Compound, Space group, Theory, Result, observed
KMg2Cd2As3, P-4m2, "r2SCAN, of the electrons alone", refractive index 2.908; birefringence 0.348, -
tetragonal Cu3Al2Te4I, I-4m2, r2SCANh, volume 27.4 Å³ per atom, -
monoclinic SrBiI, P21/m, r2SCAN+rVV10, formation energy -1.37 eV per atom, -
"In2O3: In2O3 with 1 F and 2 H added, structure 25fe9a", -, DFT-r2SCAN, energy from the start -0.51 eV, -
Rb2CuInBr6, I4/m, r2SCAN+rVV10, density 4.64 g/cm³; cohesive energy 3.02 eV/atom, -
tetragonal WSe3, P-421m, HSE06@PBE, theoretical smallest direct gap 1.797 eV, -
monoclinic CsGaSe3, P21/c, r2SCAN+rVV10, volume 31.7 Å³ per atom, volume 32.34 Å³/atom (diffraction)
Ge, I4/mmm, DFT-r2SCAN, volume 24.2 Å³ per atom, "Ge (Fd-3m): volume 22.63 Å³/atom (298 K, diffraction)"